{"compound": "monoclinic RbFeF5", "space_group": "#8", "method": "r²SCAN+U", "calculated VBM–CBM gap [eV]": 1.87}
{"compound": "cubic Sr2PtSe", "space_group": "#225", "method": "HSE06", "calculated VBM–CBM gap [eV]": 1.36}
{"compound": "tetragonal Cs2LiAuF6", "space_group": "#123", "method": "r2SCAN", "calculated VBM–CBM gap [eV]": 0.42}
{"compound": "rhombohedral RaCrF6", "space_group": "#166", "method": "r²SCAN+rVV10", "calculated VBM–CBM gap [eV]": 0.70}
{"compound": "wurtzite ZnO", "space_group": "P63mc", "system": "+2.25% uniaxial strain along [0001], other dimensions held", "method": "mBJ", "calculated VBM–CBM gap [eV]": 2.59, "measured": "unstrained ZnO (P63mc): band gap = 3.2 eV (bulk)"}
{"compound": "Ra3Ba", "space_group": "Pm-3m", "method": "PBE", "calculated VBM–CBM gap [eV]": 0.00}
{"compound": "fluorite-type strontium dichloride", "system": "+1% biaxial strain parallel to (110), zero out-of-plane strain", "method": "PBE0@PBE", "calculated VBM–CBM gap [eV]": 7.37, "measured": "unstrained SrCl2 (Fm-3m): band gap = 7.5 eV (Cl K and L2)"}
{"compound": "orthorhombic BaPb2F6", "space_group": "#71", "method": "HSE06", "calculated VBM–CBM gap [eV]": 5.85}
{"compound": "BeS", "space_group": "Fm-3m", "method": "LDA", "calculated VBM–CBM gap [eV]": 0.83, "measured": "BeS (F-43m): band gap = 5.5 eV"}
{"compound": "PaCoGa2", "space_group": "Cmcm", "method": "r2SCAN", "calculated VBM–CBM gap [eV]": 0.00}
{"compound": "rutile ZnF2", "space_group": "P42/mnm", "method": "PBEsol+D3", "calculated VBM–CBM gap [eV]": 3.87, "measured": "band gap = 7.0 eV"}
{"compound": "Pb2OF2", "space_group": "P42/nmc", "method": "r²SCAN+rVV10", "calculated VBM–CBM gap [eV]": 3.18}